{"formula": "tetragonal AlPtCoTi", "sg": "No. 119", "xc": "HSE12s", "remark": "doubtful: the average over energy may be far from the value at the Fermi level itself, and can even change the other way", "density of states within about 0.4 eV of the Fermi level [states/eV per atom]": 0.107}
{"formula": "monoclinic Al7Cu", "sg": "No. 8", "case": "In atom occupying an Al lattice site (InAl) (next to 8 Al and 4 Cu), 1 of 42 replaced", "xc": "r²SCAN+SOC", "density of states within about 0.4 eV of the Fermi level [states/eV per atom]": 0.336}
{"formula": "trigonal V2ZrSe4Te2", "sg": "No. 156", "case": "spin-unpolarized", "xc": "LDA", "density of states within about 0.4 eV of the Fermi level [states/eV per atom]": 0.764}
{"formula": "Zr2Pd2Cu2GaAl", "sg": "P-4m2", "case": "In substituting for Pd, 25% In", "xc": "TM", "density of states within about 0.4 eV of the Fermi level [states/eV per atom]": 0.336}
{"formula": "tetragonal Al3Fe4B2", "sg": "No. 123", "case": "Zn atom occupying an Al lattice site (ZnAl) (next to 2 Al, 4 B and 8 Fe), 1 of 12 replaced", "xc": "PBEsol", "density of states within about 0.4 eV of the Fermi level [states/eV per atom]": 0.670}
{"formula": "tetragonal HfCrCN", "sg": "No. 119", "xc": "HSE12s", "density of states within about 0.4 eV of the Fermi level [states/eV per atom]": 0.095, "spin polarisation near the Fermi level [%]": 17.87, "largest spin moment on one atom [μB]": 2.702}
{"formula": "trigonal W4Cr3CN6", "sg": "No. 156", "xc": "HSE06", "density of states within about 0.4 eV of the Fermi level [states/eV per atom]": 0.519}
{"formula": "rhombohedral Ti7HfC4N4", "sg": "No. 160", "case": "Fe atom occupying a Ti lattice site (FeTi) (site 4 of 7), 14.3% Fe-doped", "xc": "r²SCAN+rVV10", "density of states within about 0.4 eV of the Fermi level [states/eV per atom]": 0.330, "spin polarisation near the Fermi level [%]": -21.65, "net spin moment of the cell [μB]": 1.021, "largest spin moment on one atom [μB]": 1.135}
{"formula": "tetragonal Pt8W", "sg": "No. 139", "xc": "mBEEF", "density of states within about 0.4 eV of the Fermi level [states/eV per atom]": 0.829}
{"formula": "monoclinic AlInS2", "sg": "No. 12", "xc": "rMS-RPBEl", "density of states within about 0.4 eV of the Fermi level [states/eV per atom]": 0.063}
{"formula": "triclinic C18H12N2Se2", "sg": "No. 2", "xc": "PBEsol+D3(BJ)", "remark": "doubtful: the result may owe much to the strain of another method's geometry", "density of states within about 0.4 eV of the Fermi level [states/eV per atom]": 0.070}
{"formula": "tetragonal Ni2Au2Co", "sg": "No. 107", "xc": "LDA", "density of states within about 0.4 eV of the Fermi level [states/eV per atom]": 1.188, "spin polarisation near the Fermi level [%]": -54.03, "largest spin moment on one atom [μB]": 1.654}
{"formula": "monoclinic Ni6Zr2HfSc3", "sg": "No. 12", "case": "+2% (001) biaxial strain", "xc": "vdW-DF3-opt1", "density of states within about 0.4 eV of the Fermi level [states/eV per atom]": 0.888}
{"formula": "monoclinic AuPdCa", "sg": "No. 12", "case": "Cd atom occupying an Au lattice site (CdAu), 1 of 12 replaced", "xc": "SOGGA", "density of states within about 0.4 eV of the Fermi level [states/eV per atom]": 0.368}
{"formula": "Sr2CuO2F2", "sg": "Fmmm", "xc": "PBEsol", "density of states within about 0.4 eV of the Fermi level [states/eV per atom]": 0.122}
{"formula": "monoclinic InWO4", "sg": "No. 14", "case": "S atom occupying an O lattice site (SO) (2-fold site), 1 of 16 replaced", "xc": "SOGGA", "density of states within about 0.4 eV of the Fermi level [states/eV per atom]": 0.343}
{"formula": "monoclinic V5Nb5Ta2", "sg": "No. 13", "case": "SL with (m, n) = (2, 2)", "xc": "PBEsol", "density of states within about 0.4 eV of the Fermi level [states/eV per atom]": 1.371}
{"formula": "Sc2IrCrO8", "sg": "Cmmm", "case": "neutral O vacancy (next to 1 Cr and 2 Sc), 24-atom cell", "xc": "HSE06", "density of states within about 0.4 eV of the Fermi level [states/eV per atom]": 0.144, "spin polarisation near the Fermi level [%]": -50.95, "net spin moment of the cell [μB]": 6, "largest spin moment on one atom [μB]": 1.796}
{"formula": "trigonal WNb2Ta3C6", "sg": "No. 156", "xc": "rSCAN", "density of states within about 0.4 eV of the Fermi level [states/eV per atom]": 0.358}
{"formula": "cubic CoBa2PO6", "sg": "No. 225", "case": "AFM stacking of FM (111) layers", "xc": "PBEsol", "density of states within about 0.4 eV of the Fermi level [states/eV per atom]": 0.426, "largest spin moment on one atom [μB]": 2.735, "energy relative to the ferromagnetic start [meV per Co atom]": 4.91}
{"formula": "TaW3S3Se5", "sg": "Cm", "xc": "GFN1-xTB (tight binding)", "density of states within about 0.4 eV of the Fermi level [states/eV per atom]": 0.393}
{"formula": "orthorhombic YSbS", "sg": "No. 59", "case": "lattice fixed to that of YAsS", "xc": "rev-vdW-DF2", "density of states within about 0.4 eV of the Fermi level [states/eV per atom]": 0.091}
{"formula": "monoclinic Nb14B13S", "sg": "No. 5", "xc": "vdW-DF-cx", "density of states within about 0.4 eV of the Fermi level [states/eV per atom]": 0.325}
{"formula": "tetragonal Lu8AsP3Sb4", "sg": "No. 139", "case": "lattice fixed to that of Sc8AsP3Sb4", "xc": "BEEF-vdW", "density of states within about 0.4 eV of the Fermi level [states/eV per atom]": 0.130}
{"formula": "monoclinic Zr5Hf3C4S2O2", "sg": "No. 6", "xc": "r2SCAN", "density of states within about 0.4 eV of the Fermi level [states/eV per atom]": 0.267, "energy of mixing from Zr4C2SO and Hf4C2SO in the R-3m structure [meV/atom]": -1.696}
{"formula": "Ta3Cu", "sg": "Pm-3n", "case": "Nb substituting for Ta, 1 in 24", "xc": "r²SCAN+SOC", "density of states within about 0.4 eV of the Fermi level [states/eV per atom]": 1.089}
{"formula": "FeAl", "sg": "Pm-3m", "xc": "HSE06", "density of states within about 0.4 eV of the Fermi level [states/eV per atom]": 0.751, "spin polarisation near the Fermi level [%]": -83.33, "largest spin moment on one atom [μB]": 0.984, "expt.": "ordered moment 0 μB (for Fe)"}
{"formula": "tetragonal SnMnSr", "sg": "No. 129", "xc": "rev-vdW-DF2+SOC", "remark": "not the ground state", "density of states within about 0.4 eV of the Fermi level [states/eV per atom]": 0.853, "largest spin moment on one atom [μB]": 3.492, "largest orbital moment on one atom, in size [μB]": 0.047}
{"formula": "FeZnSnO4", "sg": "Imma", "case": "neutral Fe-on-Sn antisite, 28-atom cell", "xc": "PBEsol", "density of states within about 0.4 eV of the Fermi level [states/eV per atom]": 0.318, "spin polarisation near the Fermi level [%]": -89.59, "net spin moment of the cell [μB]": 22.02, "largest spin moment on one atom [μB]": 3.691}
{"formula": "La8Sn5P", "sg": "I-4", "case": "neutral Sn interstitial, 28-atom cell", "xc": "HSE06", "density of states within about 0.4 eV of the Fermi level [states/eV per atom]": 0.610}
{"formula": "tetragonal Pd2Pt5Sc", "sg": "No. 139", "case": "neutral Sc vacancy (VSc), cell size N_atoms = 32", "xc": "HSE06", "density of states within about 0.4 eV of the Fermi level [states/eV per atom]": 0.705}
{"formula": "orthorhombic Al9MoNbTa", "sg": "No. 42", "xc": "r²SCAN+SOC", "density of states within about 0.4 eV of the Fermi level [states/eV per atom]": 0.294}